Computed values

Calculations on MoAg (Pm-3m) with mBEEF yield an enthalpy of formation of 1.0 eV per atom. With r2SCAN, we obtain for monoclinic In4K14O13 (P21/c) an enthalpy of formation of -1.5 eV per atom. With r2SCAN+rVV10, we obtain for orthorhombic CaPb4S5 (Immm) an enthalpy of formation of -1.1 eV per atom. With PBE, we obtain for orthorhombic InKO6Te2 (Pnma) an enthalpy of formation of -1.3 eV per atom. Experimentally, TeO2 (P41212) has a formation enthalpy of -322.6 kJ/mol (298 K). Calculations on TeO2 (Fdd2) with r2SCAN+D4 yield an enthalpy of formation of -1.1 eV per atom. With r2SCAN, we obtain for monoclinic Li6MgN2O7U2 (C2/m) an enthalpy of formation of -2.4 eV per atom. With PBEsol, we obtain for Ti4AuAg (Cmmm) an enthalpy of formation of -0.2 eV per atom. With r2SCAN, we obtain for cubic AsCs2F6Tl (Fm-3m) an enthalpy of formation of -2.5 eV per atom. Calculations on Na3Tl2TaSe6 (C2/m) with r2SCAN+rVV10 yield an enthalpy of formation of -0.9 eV per atom. With r2SCAN, we obtain for orthorhombic Pd4PtRuSi3 (Amm2) an enthalpy of formation of -0.6 eV per atom. With PBEsol, we obtain for rhombohedral AsB3P4Sb2 (R3m) an enthalpy of formation of 0.1 eV per atom. Calculations on monoclinic C13H13N3O4 (Pc) with r2SCAN+rVV10 yield an enthalpy of formation of -0.2 eV per atom. Calculations on YZrIrO6 (Pca21) with r2SCAN+rVV10 yield an enthalpy of formation of -2.7 eV per atom. As measured, PbPt (P63/mmc) has a formation enthalpy of -69 kJ/mol, or -0.36 eV per atom (by direct synthesis calorimetry). With r2SCAN+rVV10, corrected for spin-orbit coupling, we obtain for hexagonal PbPt an enthalpy of formation of -0.2 eV per atom. With r2SCAN+rVV10, we obtain for a random substitutional alloy of Hf0.952Mo0.048S2 (P-3m1) an enthalpy of formation of -1.7 eV per atom. Calculations on SrCa3Zn8 (R3m) with r2SCAN yield an enthalpy of formation of -0.2 eV per atom. Calculations on rhombohedral InO6ScSnSr (R3) with r2SCAN yield an enthalpy of formation of -2.6 eV per atom. With r2SCAN, we obtain for cubic Fe3Ga (Pm-3n) an enthalpy of formation of -0.1 eV per atom. Calculations on trigonal NbNi2P2 (P-3m1) with r2SCAN yield an enthalpy of formation of -0.8 eV per atom. Calculations on orthorhombic Al2O6PbZr (Amm2) with r2SCAN yield an enthalpy of formation of -3.0 eV per atom. Calculations on Sr2La4P3O2 (I4/mmm) with r2SCAN+rVV10 yield an enthalpy of formation of -2.0 eV per atom. Calculations on tetragonal CsPt6Te2 (P4/mmm) with r2SCAN+rVV10 yield an enthalpy of formation of -0.2 eV per atom. With r2SCAN+SOC, we obtain for orthorhombic GaInLu3N5 (Imm2) (remark: doubtful: it includes the strain energy of another functional's geometry) an enthalpy of formation of -1.2 eV per atom. Calculations on monoclinic Al2Cu6Mg (C2/c) with r2SCAN yield an enthalpy of formation of -0.1 eV per atom.